Compound  Symmetry  System  Theory  Remark  Result  expt.
P-3m1 BaMg2As2(10-11) on Fm-3m PbSe(100)  -  -  r²SCAN+rVV10 with HSE06 band edges  -  hole barrier from BaMg2As2 into PbSe -0.22 eV  -
MgCuZn2O4  I-42m, no. 121  at the lattice parameters of MgCdZn2O4  GGA-PBEsol  -  net magnetic moment μ 0.1 Bohr magnetons per atom  -
Sn3As4(100) surface  I-42m, no. 121  -  r²SCAN+rVV10  -  surface formation energy 0.7 J/m^2  -
La2Ni3Zn2  C2/m, no. 12  -  r2SCAN meta-GGA  -  interband part of Im ε(ω) at a photon energy of 3 eV 14; interband part of Im ε(ω) at a photon energy of 5 eV 6.1  -
Mg2HgS3  Cmc2_1, no. 36  -  r²SCAN+rVV10  -  ⟨γ⟩_Wulff 0.62 J/m^2; Wulff shape flatness 1.01; formation energy at a particle size of 5 nm -1.041 eV per atom  -
Ni3P2Se8  P-3m1, no. 164  at T = 300 K  r²SCAN+rVV10  -  wavenumber below which modes carry 50% of the heat in a polycrystal with 100 nm grains 32 cm^-1; wavenumber below which modes carry 90% of the heat in a polycrystal with 100 nm grains 123 cm^-1  -
aluminum monoselenide  C2/m, no. 12  -  r²SCAN+D3(BJ)  -  min. optical phonon freq. at Γ (imag. as negative) 116.2 cm^-1  -
SrCu5Ga7  Imm2, no. 44  -  r2SCAN meta-GGA  -  average volume of strontium atoms by Bader partitioning 16.8 Å3; average volume of copper atoms by Bader partitioning 13.7 Å3; average volume of gallium atoms by Bader partitioning 16.2 Å3  -
CaBi2O6(11-21) surface  P-31m, no. 162  terminated by half a layer of Bi over O  r2SCAN meta-GGA  -  filled surface-state level above E_v 0.90 eV; isotropic part of the surface stress tensor (positive for tension) 2.8 N/m  -
Na2CeCoF8  P2/m, no. 10  -  r²SCAN+U  -  site-averaged Co spin moment (incl. induced contributions) 3 μB  -
TiRuIr2  P4/mmm, no. 123  -  RPA@PBEsol  doubtful: it includes the strain energy of another functional's geometry  formation enthalpy -0.6 eV per atom  -
CuNiS2  I-42d  -  r2SCAN meta-GGA  -  interband part of Im ε(ω) at a photon energy of 3 eV 3.6; interband part of Im ε(ω) at a photon energy of 5 eV 2.1  -
A15 Zr3Au  -  -  r2SCAN meta-GGA  -  transport spin polarization (negative if minority spins dominate) 0.00 %; ħω_p (minimum over directions) 3.67 eV; maximum directional plasma frequency ω_p,max 3.67 eV; resistivity–mean free path product 14.0 10⁻¹⁶ Ω m²; minimum ρλ over the transport axes 14.0 10⁻¹⁶ Ω m²; ρ × λ (worst-case axis) 14.0 10⁻¹⁶ Ω m²  -
NaFe2Cl8  C2/m, no. 12  -  derived from the RPA on the spins' coupling (on r²SCAN+U's orbitals)  too small to rank the orders  RPA stabilization energy of the lowest antiferro- or ferrimagnetic order over FM 2 meV per magnetic atom  -
C8H24N7Ta  C2/m, no. 12  -  r²SCAN+rVV10  -  average volume of tantalum atoms by Bader partitioning 10.3 Å3; average volume of carbon atoms by Bader partitioning 8.8 Å3; average volume of nitrogen atoms by Bader partitioning 12.6 Å3; average volume of hydrogen atoms by Bader partitioning 6.7 Å3  -
Hf3ZrNb2Al2  P-6m2  -  r2SCAN meta-GGA  -  crystal density 9.23 g/cm³; E_hull (compound itself excluded from the hull) 145 meV/atom; cohesive energy per atom 5.74 eV per atom; DOS(E_F) 0.77 per eV per atom  -
cobalt arsenide  P6_3/mmc, no. 194  -  r2SCAN meta-GGA  -  mean atomic volume 14 A^3/atom  CoAs (Cmcm): volume 13.43 Å³/atom (diffraction)
Mg2Ga  Pnma, no. 62  -  mBEEF  -  N(E) within ~0.4 eV of E_F 0.313 states/eV per atom  -
Ga3PSb2  I-4m2, no. 119  under 1.5 GPa pressure  r2SCAN meta-GGA  without LO-TO splitting  highest Γ-point phonon frequency 331 cm^-1  -
face-centered cubic Rh (100)/tetragonal BaSrTi2O6 (110) [perovskite (100)]  -  -  r²SCAN+rVV10 with HSE06 band edges  this method failed a lab check: a barrier's change between two metals on one substrate  n-type SBH 0.54 eV; p-type SBH 2.76 eV  -
SrMg2Ag2In  P-3m1, no. 164  -  r2SCAN meta-GGA  -  mean atomic volume 24 A^3/atom  -
Ba7Cl2F12  P-6  holes  HSE06 with spin–orbit coupling  The holes are so heavy that they may hop rather than move in bands, which the calculation assumes  peak thermoelectric power factor per relaxation time at 300 K 3.8 ×10¹⁰ W/(m K² s); peak thermoelectric power factor per relaxation time at 600 K 3.7 ×10¹⁰ W/(m K² s); peak thermoelectric power factor per relaxation time at 900 K 3.9 ×10¹⁰ W/(m K² s)  -
kesterite copper zinc germanium sulfide  -  -  r²SCAN+rVV10  -  shear modulus G 37 GPa; elastic modulus 98 GPa  -
La3ZnGaSe7  P6_3, no. 173  Ga_{Zn} defect  r²SCAN+rVV10 with HSE06 band edges  -  ZPL energy for hole capture by the -1 charge state 1.31 eV; Franck–Condon relaxation energy on hole trapping by the -1 charge state 0.46 eV; average phonon energy ⟨ħω⟩ for hole trapping at a defect of charge -1 24 meV; lower limit of the Huang-Rhys parameter for hole capture at q = -1 18.7; classical energy barrier for hole capture by multiphonon emission at charge -1 0.40 eV; free-to-bound emission peak (radiative hole capture, initial q = -1) 0.86 eV  -
MnVF6  P-1  -  r²SCAN+U  -  electron effective mass for density of states calculations 13 m0; N_c at 300 K 1.2e+21 cm⁻³; energy of the next same-spin conduction band above the lowest conduction band 0.02 eV; valence-band hole effective mass 5.6 m0; m*_DOS,h 8.3 m0; effective density of states at the valence band edge at 300 K 6e+20 cm⁻³  -
ZnInAlSe4  I-4  electrons  r²SCAN with spin–orbit coupling  -  peak relaxation-time-normalized power factor at 300 K with S at least 100 μV K⁻¹ in absolute value 1.8 ×10¹⁰ W/(m K² s); peak relaxation-time-normalized power factor at 600 K with S at least 100 μV K⁻¹ in absolute value 4.9 ×10¹⁰ W/(m K² s); peak relaxation-time-normalized power factor at 900 K with S at least 100 μV K⁻¹ in absolute value 22 ×10¹⁰ W/(m K² s)  -
Rb2KOCl  Cmcm  (110) surface, 15.8 Å film  HSE12s  -  theoretical E_gap 1.8 eV  -
HfCo7  P4/mmm, no. 123  -  r2SCAN meta-GGA  -  unscreened Drude plasma energy 3.76 eV; smallest eigenvalue of the unscreened plasma frequency tensor 3.34 eV; first (lowest) plasmon energy 11.28 eV; localized surface plasmon resonance quality factor −ε_1/ε_2 at 633 nm 0.14; α_s (opaque sample) 36 %; luminous transmittance of a 10 nm thick film 16 %  -
MgHgCd2Se4  I-42m  interstitial H, in the growth that favours it most  r²SCAN+rVV10 with HSE06 band edges  -  formation energy at the VBM for charge state +1 0.33 eV; formation energy at the VBM for charge state 0 1.92 eV; formation energy at the VBM for charge state -1 3.65 eV  -
CaCu2Al5  Immm, no. 71  -  r2SCAN meta-GGA  -  real part of the dielectric function at 633 nm 9.1; imaginary part of the relative permittivity at 633 nm 33  -
Pd2Se3  Pmmn, no. 59  -  r²SCAN+rVV10  -  exfoliation energy normalised by in-plane area 19.38 meV/Å^2  -
bismuth oxide  Pbcn, no. 60  -  GGA-PBEsol  -  mean atomic volume 17 A^3/atom  Bi2O3 (P-421c): volume 16.88 Å³/atom (diffraction)